{"formula": "TeO2 (paratellurite, tetragonal, P41212, Z = 4)", "source": "lab-measured", "unit-cell volume": "176.1 Å³, or 14.68 Å³ per atom"}
{"formula": "CdSe2 (Pa-3, 12 atoms per cell)", "source": "lab-measured", "unit-cell volume": "289.5 Å³, or 24.12 Å³ per atom"}